Q: What does r²SCAN, of the electrons alone, at long wavelengths give for Ga₅La₃GeO₁₄ in P3?
A: The birefringence is 0.005 and the refractive index is 1.951.

Q: What does r²SCAN give for PON in Cc?
A: The electron density of states mass is 0.82 m_e, the effective density of conduction states at 300 K is 1.9e+19 per cm³, the distance to the next conduction band is 0.56 eV, the hole mass is 2.5 m_e, the hole density of states mass is 2.9 m_e and the effective density of valence states at 300 K is 1.3e+20 per cm³.

Task: estimate the HSE06+D3(BJ) result for NbTe₂ in P6₃/mmc.
Answer: volume 23.8 Å³ per atom
When NbTe2 (C2/m) is measured, the volume is 26.20 Å³/atom (diffraction).

Q: What does HSE give for BiPd₂La in P6₃/mmc?
A: The calculated band gap is 0.00 eV.

Task: estimate the r²SCAN result for Zn₁₁CuMg in C2/m.
Answer: formation energy -0.03 eV per atom

Task: estimate the r²SCAN result for AuZn in I41/amd.
Answer: mean interband ε2 from 800 to 2500 nm 27

Q: What does r²SCAN give for Ta₃GdO₉ in C2/m?
A: The elastic constant (C44) is 90.2 GPa, the elastic constant (C55) is 121 GPa, the elastic constant (C66) is 61.9 GPa, the elastic constant (C15) is -1.7 GPa, the elastic constant (C25) is 9.0 GPa and the elastic constant (C35) is -36.6 GPa.

Q: What does HSE give for the Zr 3d5/2 core level of AlZr₃N in Cmcm?
A: The binding energy from the Fermi level is 177.92 eV.

Q: What does r²SCAN give for Cs4YAc3O8 in R-3m?
A: The volume is 21.7 Å³ per atom.

Q: What does GGA-PBEsol give for a Zn atom occupying an In lattice site (ZnIn) (site 2 of 3) in In₅Hf₆Sb in Cmmm (1 of 15 replaced)?
A: The substitution energy is 0.26 eV.

Q: What does r²SCAN give for Ba2SnOF6 in Cc?
A: The largest Pockels coefficient is 1.04 pm/V, the largest n3r is 4.34 pm/V and the largest n3r over the permittivity along the field is 0.41 pm/V.

Q: What does r²SCAN+rVV10 give for NaB₃H₈ in Pmn2₁?
A: The rms displacement at 298 K (H, a) is 0.214 Å, the rms displacement at 298 K (H, b) is 0.209 Å and the rms displacement at 298 K (H, c) is 0.230 Å.

Q: What does r²SCAN+rVV10 give for GdOAt in P4/nmm?
A: The Neel temperature is 3.1 K, the mean field temperature is 13 K, the Curie Weiss temperature is -29 K, the magnon bandwidth is 0.97 meV and the fastest magnon speed is 0.24 km/s.

Task: estimate the r²SCAN+rVV10 result for InRbS₂ in C2/c.
Answer: density 3.73 g/cm³, energy above competing phases -58 meV/atom and cohesive energy 3.58 eV/atom

Task: estimate the AK13 result for tetragonal perovskite TiBaO₃ ([100]–[001] shear strain: +3.6%).
Answer: median energy of the optical transitions 6.459 eV

Task: estimate the r²SCAN result for Fe₇Mn₆ in C2/m.
Answer: bulk modulus 105 GPa